In the lab, CaMoO4 (I41/a) shows a volume of 12.99 Å³/atom (298 K, diffraction). At the DFT-PBEsol level, powellite (calcium molybdenum oxide) shows a volume per atom of 12.8 Å³/atom.

Measurements on unstrained CdCl2 (R-3m) find a volume of 24.94 Å³/atom (diffraction). At the PET-MAD-S 1.6+D3(BJ) (machine-learned potential) level, CdCl<sub>2</sub> (cadmium(II) chloride) (R-3m, rhombohedral) (under uniaxial strain of +0.8% in the [11-20] direction) shows a volume per atom of 24.8 Å³/atom.

At the DFT (r2SCAN) level, Fe2Ir3Al (P-3m1) shows a volume per atom of 13.5 Å³/atom.

According to PET-MAD-S 1.6+D3(BJ) (machine-learned potential), CaAl2Si2-type BaMg<sub>2</sub>As<sub>2</sub> has a volume per atom of 26.6 Å³/atom.

When InTaO4 (P2/c) is measured, the volume is 11.98 Å³/atom (diffraction). According to hybrid DFT (HSE06), monoclinic indium orthotantalate has a volume per atom of 12.1 Å³/atom.

At the DFT-PBEsol level, Mg<sub>4</sub>AgAu<sub>3</sub>Sb<sub>4</sub> (P-43m, cubic) shows a volume per atom of 22.4 Å³/atom.

According to DFT-PBE, NaLiH2 (P4/mmm) has a volume per atom of 11.4 Å³/atom.

At the DFT (r2SCAN) level, MnAg<sub>4</sub> (P-3m1, trigonal) shows a volume per atom of 17.0 Å³/atom.

Experiment gives CaAl2Si2 (P-3m1) a volume of 21.11 Å³/atom (diffraction). At the AM05 level, CaAl<sub>2</sub>Si<sub>2</sub> (P-3m1, trigonal) shows a volume per atom of 20.6 Å³/atom.

Measurements on unstrained Li3Sb (Fm-3m) find a volume of 17.64 Å³/atom (diffraction). At the DFT-PBEsol level, cubic trilithium antimonide (under uniaxial strain of +0.5% in the [111] direction) shows a volume per atom of 17.3 Å³/atom.

According to hybrid DFT (HSE06), AuCrTeSe (R3m, rhombohedral) has a volume per atom of 25.6 Å³/atom.

Experimentally, BiCl3 (Pna21) has a volume of 27.58 Å³/atom (diffraction). At the r2SCAN+D4 level, BiCl<sub>3</sub> (bismuth trichloride) (Pnnm, orthorhombic) shows a volume per atom of 30.1 Å³/atom.

At the DFT-PBEsol level, Li<sub>2</sub>Co<sub>3</sub> (P4/nmm, tetragonal) shows a volume per atom of 12.4 Å³/atom.

According to DFT (r2SCAN), NiScO3 (R3) has a volume per atom of 10.2 Å³/atom.

At the MACE-MPA-0+D3(BJ) (machine-learned potential) level, NbWReS<sub>6</sub> (Cm, monoclinic) shows a volume per atom of 18.2 Å³/atom.

In experiments on Sc3As2 (Pnma), the volume is 20.49 Å³/atom (diffraction). At the DFT-PBE level, Sc3As2 (P4/mbm) shows a volume per atom of 19.9 Å³/atom.

According to r2SCAN+rVV10, Sn<sub>2</sub>TaO<sub>2</sub>F<sub>5</sub> (P-1, triclinic) (non-spin-polarized) has a volume per atom of 16.6 Å³/atom.

According to PET-OMAD-S (machine-learned potential), B1 caesium bromide has a volume per atom of 46.4 Å³/atom.

At the DFT (r2SCAN) level, MgZrN<sub>2</sub> (I4<sub>1</sub>/amd, tetragonal) shows a volume per atom of 11.4 Å³/atom.

At the r2SCAN+D4 level, AgNbSe2 (P63/mmc) shows a volume per atom of 21.5 Å³/atom.

At the DFT (r2SCAN) level, Sc<sub>2</sub>TcAg<sub>2</sub> (I4/mmm, tetragonal) shows a volume per atom of 18.0 Å³/atom.

Experimentally, PbReO4Cl (Pmn21) has a volume of 17.10 Å³/atom (173 K, diffraction). At the r2SCAN+rVV10 level, PbReO<sub>4</sub>Cl (Cm, monoclinic) shows a volume per atom of 17.5 Å³/atom.

At the DFT-PBEsol level, Ti<sub>2</sub>CP (P6<sub>3</sub>/mmc, hexagonal) shows a volume per atom of 12.2 Å³/atom.

According to r2SCAN+rVV10, Hf<sub>2</sub>GeSiTe<sub>2</sub> (P-4m2, tetragonal) has a volume per atom of 22.5 Å³/atom.